We ran DFT (r2SCAN) on K3 Mo2 Np1 O10 (P-1) and found that its energy above hull is 0.0 meV/atom, its cohesive energy is 5.43 eV/atom, its density is 4.15 g/cm³ and its formation energy with spin-orbit coupling is -2.521 eV/atom. We ran DFT (r2SCAN) on Au1 N2 Ni6 Zn1 (Fm-3m) and found that its shear modulus is 65.1 GPa, its Young's modulus is 178 GPa, its Poisson ratio is 0.37, its density is 10 g/cm³, its hydrostatic bulk modulus is 223 GPa and its universal anisotropy index is 0.65. We ran r2SCAN+rVV10 on Mg2V2O7 (P-1) (+0.5% uniaxial strain along [010]) and found that its volume is 11.9 Å³ per atom. In experiments on unstrained Mg2V2O7 (P-1), the volume is 12.13 Å³/atom (diffraction). When Ca2 Mn1 O6 Zr1 (P2_1/c) is calculated with r2SCAN+U, the bulk over shear modulus is 1.78, the longitudinal sound speed is 8.27 km/s, the transverse sound speed is 4.69 km/s, the mean sound speed is 5.21 km/s, the Debye temperature is 686 K and the minimum lattice thermal conductivity is 1.9 W/(m K). When ZrIrAuIn (F-43m) is calculated with hybrid DFT (HSE06), the lowest optical phonon at the zone centre (negative if imaginary) is 31.34 cm⁻¹. When amorphous Si81La14Al5 oxynitride with 56% N is calculated with r2SCAN+rVV10 (remark: a learned potential made the glass), the electronic dielectric constant is 3.63 and the static dielectric constant is 9.80. We ran r2SCAN+rVV10 on non-crystalline Ta0.61Hf0.39O2.3 (remark: a learned potential made the glass) and found that its density is 8.014 g/cm³, its Young's modulus is 109.155 GPa, its mean coordination of the cations is 5.898, its mean bond length is 2.020 Å and its formation energy is -3.259 eV/atom. We ran DFT (r2SCAN) on a two-dimensional structure of zirconium triselenide and found that its density of states within about 0.4 eV of the Fermi level is 0.023 states/eV per atom. When Fr2HgCl4 (I4/mmm) is calculated with r2SCAN+rVV10, the bulk over shear modulus is 4.01, the longitudinal sound speed is 2.27 km/s, the transverse sound speed is 0.98 km/s, the mean sound speed is 1.11 km/s, the Debye temperature is 101 K and the minimum lattice thermal conductivity is 0.22 W/(m K). When Cu4 Sn6 Zr3 (I4/mmm) is calculated with DFT (r2SCAN), the mean interband ε2 from 800 to 2500 nm is 40. We ran DFT (r2SCAN) on Hf2 Mg1 Mo1 (P4/mmm) and found that its electrons per atom (filled shells, Hf 5d) is 3.1, its band centre from the Fermi level (filled shells, Hf 5d) is -1.66 eV, its electrons per atom (filled shells, Mo 4d) is 5.5 and its band centre from the Fermi level (filled shells, Mo 4d) is -1.68 eV. When Sc4SbSe2S (P2/m) is calculated with DFT (r2SCAN), the states at the Fermi level per eV per atom of its element (Sc 3d) is 0.87, the states at the Fermi level per eV per atom of its element (Sb 5s) is 0.005, the states at the Fermi level per eV per atom of its element (Sb 5p) is 0.097, the states at the Fermi level per eV per atom of its element (Se 4p) is 0.061 and the states at the Fermi level per eV per atom of its element (S 3p) is 0.034. When Ge1 In1 Ni2 O6 (P1) is calculated with r2SCAN+U, the nearest neighbours (Ge–O) is 1.84 Å, the nearest neighbours (Ni–O) is 1.89 Å and the nearest neighbours (In–O) is 2.07 Å. We ran DFT (r2SCAN) on Mg3IrPt2 (Cmmm) and found that its volume is 15.1 Å³ per atom. We ran BLYP on ThSi (Pnma) and found that its formation energy is -0.55 eV per atom. Experiment gives it a formation enthalpy of -30.6 kcal/mol (298 K). We ran DFT-PBEsol on Ag1 Br6 Cs2 Tl1 (Fm-3m) and found that its volume is 33.3 Å³ per atom. We ran DFT (r2SCAN) on A15 V3Sb and found that its states at the Fermi level is 0.42 per eV per atom. When Hf3 Ni1 Si3 (C2/m) is calculated with DFT (r2SCAN), the mean interband ε2 from 800 to 2500 nm is 34. We ran DFT (r2SCAN) on Ba3NbF10 (Cmcm) and found that its isochoric specific heat at 298 K is 0.442 J/(g K). When In2 Ni3 Pd2 (C2/m) is calculated with r2SCAN+SOC, the calculated band gap is 0.00 eV. We ran DFT (LDA) on spinel magnesium cobaltite (remark: doubtful: it includes the strain energy of another functional's geometry) and found that its formation energy is -1.92 eV per atom. When Au2 Ga1 Mg7 (P3m1) is calculated with DFT (r2SCAN), the plasma frequency is 5.49 eV, the rms Fermi velocity is 7.98 ×10⁵ m/s, the resistivity times mean free path is 14.0 ×10⁻¹⁶ Ω m², the lowest plasma frequency is 4.79 eV, the highest plasma frequency is 5.81 eV and the resistivity times mean free path along best axis is 12.8 ×10⁻¹⁶ Ω m². We ran DFT (r2SCAN) on Cu2 Gd1 La1 O2 Te2 (P4mm) and found that its quadrupole coupling size (Gd) is 588 MHz, its highest NQR line (Gd) is 294 MHz, its field gradient Vzz (Cu) is 0.60 ×10²¹ V/m², its field gradient's asymmetry (Cu) is 0.98, its quadrupole coupling size (Cu) is 3.20 MHz and its highest NQR line (Cu) is 1.84 MHz. When substitutional S on the Si site at the TiSi(001)/Si(111) interface (1.95×10¹⁴ atoms/cm²) is calculated with DFT (r2SCAN) (remark: the contact is strongly strained; a lone dopant may differ; an idealized interface; this method failed its lab check), the segregation energy (from the interior of TiSi) is -1.21 eV.